1. BiF5 (space group C2/c): HSE06 calculated energy gap 4.20 eV
2. B-Ta2O5: HSE06 calculated energy gap 4.66 eV; vs experiment: Ta2O5 (Amm2): band gap 4.0 eV (powder, diffuse reflectance)